DFT (r2SCAN) predicts that monoclinic chromium trichloride has a calculated E_gap of 2.40 eV. In experiments on CrCl3 (C2/m), the optical gap is 3.1 eV (monoclinic layered, optical transmission).

rev-vdW-DF2 gives In2SeSH2 in P1 ((1,1) superlattice) a calculated E_gap of 1.51 eV.

hybrid DFT (HSE06) gives Ti3TaO8 in P1 a calculated E_gap of 1.49 eV.

DFT (r2SCAN) predicts that Ga2Al3P3As2 in R3m (+1% biaxial strain in the (0001) plane) has a calculated E_gap of 1.64 eV.

GW (G₀W₀@r²SCAN) gives RbTlO2 in R-3m a calculated E_gap of 2.14 eV.

hybrid DFT (HSE06) gives lead bismuth oxyiodide (PbBiO2I) in Cmcm a calculated E_gap of 2.84 eV. As measured, PbBiO2I (tetragonal, I4/mmm) has a band gap of 1.92 eV (powder, UV-Vis diffuse reflectance).

hybrid DFT (HSE06) predicts that Ba3Si2As4 in C2/c has a calculated E_gap of 1.35 eV.

DFT (r2SCAN) gives Zr3C2Cl2 in R-3m a calculated E_gap of 0.00 eV.

hybrid DFT (HSE06) gives a random mixed crystal of Bi0.5Sc0.5VO4 in I4_1/amd a calculated E_gap of 3.89 eV.

vdW-DF-cx predicts that AgIn2Cl7 in R-3m has a calculated E_gap of 0.00 eV.

HSE06+D3 predicts that SnSe15O32 in Cm has a calculated E_gap of 4.30 eV.

hybrid DFT (HSE06) predicts that Na2Fe2OTe2 in I4/mmm (at the lattice parameters of Na2Fe2OSe2) (remark: doubtful) has a calculated E_gap of 0.82 eV.